Computed values

* 2H-LiNbS2: PET-MAD-S 1.6 (machine-learned potential) volume 16 Å³ per atom [lab value: volume = 15.49 Å³/atom (diffraction)]
* Ba(N3)2 (space group C2/m): HSE06, of the electrons alone, at long wavelengths birefringence 0.464, refractive index 1.617